Simulation summary

Compound  Symmetry  Theory  Mean atomic volume [Å^3/atom]  measured
europium iron arsenide (EuFe2As2)  I4/mmm, No. 139  r²SCAN  19.1  volume = 18.50 Å³/atom (diffraction)
Cl4 H2 La1 Y1  P-6m2, No. 187  r2SCAN+rVV10  21.1  -
NaGaCr2O8  C2/m  r²SCAN  13.1  -
O7 Pb2 Rb2 Ti2  P-3m1, No. 164  r²SCAN  19.8  -